DFT results

| Formula | Symmetry | Case | Functional | Volume [Å³/atom] | experiment |
|---|---|---|---|---|---|
| cubic BrNaO3 | P213 | - | r2SCAN+rVV10 | 14 | volume = 15.09 Å³/atom (diffraction) |
| Zn16ReP7N24 | Cm | - | r2SCANh | 11 | - |
| trigonal ordered Be2ZnSe2.5Te0.5 | P3m1 | - | DFT-HSE06 | 20 | - |
| LaNiZn4 | P-6m2 | - | DFT-PBEsol | 17 | - |
| monoclinic Co6IrNi3 | P21/m | - | DFT-r2SCAN | 11 | - |
| C13H6Cl2N3O2 | P21/c | -4.5% biaxial strain in the (001) plane | rVV10 | 11 | unstrained C13H6Cl2N3O2 (P21/c): volume = 12.42 Å³/atom (293 K, diffraction) |
| tetragonal AlNbRu2 | P4/mmm | -1.5% equibiaxial strain in (100) | DFT-r2SCAN | 14 | unstrained AlNbRu2 (Fm-3m): volume = 14.43 Å³/atom (diffraction) |
| cubic BaGaPt4 | F-43m | - | PET-OMat-S (machine-learned potential) | 20 | - |
| tetragonal SnZr2 | P4/nmm | - | optPBE-vdW | 23 | - |
| tetragonal ordered TiFeCoIn0.5Ga0.5 | P-4m2 | - | DFT-r2SCAN | 13 | - |
| tetragonal AsCdK | P4/nmm | - | r2SCAN+rVV10 | 27 | - |
| monoclinic Si7Sn5 | Cm | pressure: 3 GPa | DFT-r2SCAN | 26 | - |
| KAg2TaSe4 | Ama2 | - | r2SCAN+rVV10 | 29 | - |
| rhombohedral Co2O6Sr3 | R-3c | - | DFT-r2SCAN | 13 | - |
| Mn5Fe2Ni7 | P4/mmm | - | DFT-HSE06 | 13 | - |
| monoclinic La4S8Y3 | C2/m | - | r2SCAN+rVV10 | 25 | - |